compound	space group	case	theory	volume [Å³ per atom]	experiment
CsCuPuCl6	C2	-	r²SCAN+U+rVV10	29.9	-
orthorhombic NbAg3Te2Se2	Cmm2, No. 35	-	r²SCAN+rVV10	30.2	-
Na8TiAs4	Fd-3m	-	DFT (r2SCAN)	24.8	-
cubic CdNi4Y	F-43m, No. 216	(001)-plane biaxial strain: -0.5%	PET-OMat-S (machine-learned potential)	14.4	-
B1 indium mononitride	-	-	GFN1-xTB (tight binding)	14.3	InN (P63mc): volume 15.39 Å³/atom (diffraction)
Ni2GeO4	Fd-3m	at 16 GPa	DFT-PBEsol	9.2	-
Cs4KCuO2S	P4/mmm	-	DFT-PBEsol	32.7	-
monoclinic Al2Co4SiGe3	Cm, No. 8	-	PET-OMat-S (machine-learned potential)	13.4	-